| crystal | symmetry | case | theory | remark | result | measured |
|---|---|---|---|---|---|---|
| Mg4Pd | I41/a | - | r²SCAN | - | ρλ along the worst axis 16.7 ×10⁻¹⁶ Ω m² | - |
| CuGeAs2 | I-42d, no. 122 | - | r²SCAN | - | elastic constant C11 89.3 GPa; elastic constant C12 74.0 GPa; elastic constant C13 65.1 GPa; elastic constant C33 99.4 GPa; elastic constant C44 24.1 GPa; elastic constant C66 40.3 GPa | - |
| WCrIr2 | I4/mmm, no. 139 | - | r²SCAN | - | interband contribution to ε_2 at 3 eV 31; interband contribution to ε_2 at 5 eV 13 | - |
| Cu2InGeTe4 | I-42m | - | r²SCAN+rVV10 | - | mean Bader basin volume V_Bader of Cu 17.1 Å^3; mean Bader basin volume V_Bader of In 24.8 Å^3; mean Bader basin volume V_Bader of Ge 23.7 Å^3; mean Bader basin volume V_Bader of Te 38.0 Å^3 | - |
| Rh(001)/YPO4(100) interface | - | - | r²SCAN+rVV10 | this method failed a lab check: a work of adhesion's change between two substrates | work of separation W_sep 1.00 J/m2; work of adhesion (capped at twice the metal surface energy) 0.999 J/m2; Young–Dupré contact angle 132 degrees | - |
| CsCr5S8 | C2/m, no. 12 | P = 0.5 GPa | OFR2 | - | magnetic moment 1.07 μB/atom | - |
| TaRh2Cu | P4/mmm | - | r²SCAN | - | D(E_F) 0.14 per eV per atom | - |
| CuGa2RhS5 | P21/m | - | r²SCAN | - | magnetic moment 0.00 μB/atom | - |
| beta-RuP4 | P-1 | on the r2SCAN structure | an optimally tuned hybrid with spin-orbit coupling | - | calculated direct band gap 1.85 eV | band gap 0.64 eV (h, triclinic, powder, 400 to 550 K, thermal gap, twice the resistivity activation energy, resistivity vs temperature) |
| C9H6CoN8O2 | C2 | - | HSE | - | calculated direct band gap 3.35 eV | - |
| NaCuO | I4/mmm, no. 139 | mobile holes (h⁺) | r²SCAN+SOC | The holes are so heavy that they may hop rather than move in bands, which the calculation assumes | Seebeck coefficient (1e+18 cm⁻³ doping, 600 K) 833 uV/K; Seebeck coefficient (1e+19 cm⁻³ doping, 600 K) 635 uV/K; Seebeck coefficient (1e+20 cm⁻³ doping, 600 K) 437 uV/K; Seebeck coefficient (1e+21 cm⁻³ doping, 600 K) 245 uV/K | - |
| InGaTe3 | Cc, no. 9 | mobile holes (h⁺) | HSE06+SOC | - | peak relaxation-time-normalized power factor at 300 K with S at least 100 μV K⁻¹ in absolute value 3.2 ×10¹⁰ W/(m K² s); peak relaxation-time-normalized power factor at 600 K with S at least 100 μV K⁻¹ in absolute value 14 ×10¹⁰ W/(m K² s) | - |
| hexagonal BN(0001) deposited on orthorhombic CsO(011) | - | - | r²SCAN+rVV10 | - | work of separation W_sep 0.233 J/m2; shortest nearest-neighbour distance across the interface 3.44 Å; interface dipole 0.0744 eV | - |
| cubic YSb(100) deposited on zircon-type HfSiO4(110) | - | - | r²SCAN+rVV10 | - | shortest nearest-neighbour distance across the interface 2.24 Å; interface dipole -0.26 eV | - |
| monoclinic AlGa3N4(010) [wurtzite (11-20)] with a cubic LaRh2(100) overlayer | - | - | r²SCAN+rVV10 with HSE06 band edges | this method failed a lab check: a barrier's change between two metals on one substrate | E_c − E_F at the interface 1.68 eV; E_F − E_v at the interface 2.06 eV | - |
| SrHgO2 | R-3m, no. 166 | - | r²SCAN | - | atomic volume 20.2 Å^3/atom | SrHgO2 (P3221): volume 20.14 Å³/atom (diffraction) |
| tetragonal HfSiS(001) deposited on wurtz-stannite Cu2ZnSiS4(010) | - | - | r²SCAN+rVV10 | - | shortest nearest-neighbour distance across the interface 2.32 Å; interface dipole 0.15 eV | - |
| K2VO2F3 | Pnma, no. 62 | - | r²SCAN | - | bulk modulus B 39 GPa | - |
| (NH4)2VOF4·H2O | P21/c, no. 14 | - | r²SCAN+U+rVV10 | - | volume magnetization μ_0M 0.073 T | - |
| amorphous As38Se36Te26 | - | - | r²SCAN with HSE06's shift | a learned potential made the glass; this method failed a lab check: Tauc gap, between like materials | calculated E_Tauc 0.948 eV | - |
| Cu3Ga3Al2P2Se6 | I-43m, no. 217 | - | r²SCAN+rVV10 | - | E_f -0.62 eV per atom | - |
| Ca3GeAs4 | Pnma, no. 62 | - | r²SCAN+rVV10 | - | arsenic 4p band centre (filled states only, valence band top at zero) -2.40 eV | - |
| GdZrB4 (10-13) surface | P6/mmm, no. 191 | - | r²SCAN | - | workfunction 3.46 eV | - |
| CrPt6P | P4/mmm, no. 123 | - | MACE-MPA-0 (machine-learned potential) | without LO-TO splitting | highest Γ-point phonon frequency 208 cm-1 | - |
| AlAmTaO5 | C2/c, no. 15 | - | r²SCAN | - | energy above the hull (EAH) 15 meV/atom; cohesion energy 6.71 eV per atom; density ρ 8.28 g/cc; SOC-corrected formation energy -3.183 eV per atom | - |
| BaCaZnBi2 | Cmc21, no. 36 | T/K = 600 | r²SCAN+rVV10 | - | lattice thermal conductivity κ_L 0.78 W/(m K); lattice thermal conductivity κ_pure of isotopically pure material 0.78 W/(m K); κ_lat (grain size 100 nm) 0.67 W/(m K); lattice thermal diffusivity 0.62 mm²/s; C_V 1.26 MJ/(m³ K); heat-capacity-weighted anharmonic phonon linewidth as a percentage of frequency 4.4 | - |
| SrCaMgAl | F-43m | - | r²SCAN | - | shear modulus μ 19.8 GPa; elastic modulus 48.7 GPa; Poisson's ratio ν 0.23; density ρ 2.44 g/cc; B 29.7 GPa; universal anisotropic index 2.4 | - |
| Na2NpF8 | I4/mmm, no. 139 | - | r²SCAN | - | ab-plane hole mass 19 m0 | - |
| CaAl2Si2 | P-3m1, no. 164 | mobile holes (h⁺) | r²SCAN+SOC | The undoped crystal's own electrons and holes change the coefficient by 10 μV/K or more up to 10²⁰ per cm³ at 300 K, up to 10²⁰ at 600 K and up to 10²¹ at 900 K, and the second set's often at heavier doping and lower temperature too. Those values, of which some even have their sign reversed, hang on the overlap, and on giving electrons and holes the same relaxation time. r2SCAN can close a real gap. HSE06 gives these bands no gap | Seebeck coefficient (1e+18 cm⁻³ doping, 600 K) -34 uV/K; Seebeck coefficient (1e+19 cm⁻³ doping, 600 K) -33 uV/K; Seebeck coefficient (1e+20 cm⁻³ doping, 600 K) -22 uV/K; Seebeck coefficient (1e+21 cm⁻³ doping, 600 K) 48 uV/K | - |
| ordered AlSe0.5S0.5 | P-6m2, no. 187 | - | DFT-LDA | - | atomic volume 22.4 Å^3/atom | - |
| CsKSnO3 | C2/c, no. 15 | - | r²SCAN | - | electronic band gap at the r2SCAN level without SOC 2.81 eV | - |
| NiP2O7 | P-1 | - | r²SCAN+U | - | atomic volume 11.2 Å^3/atom | - |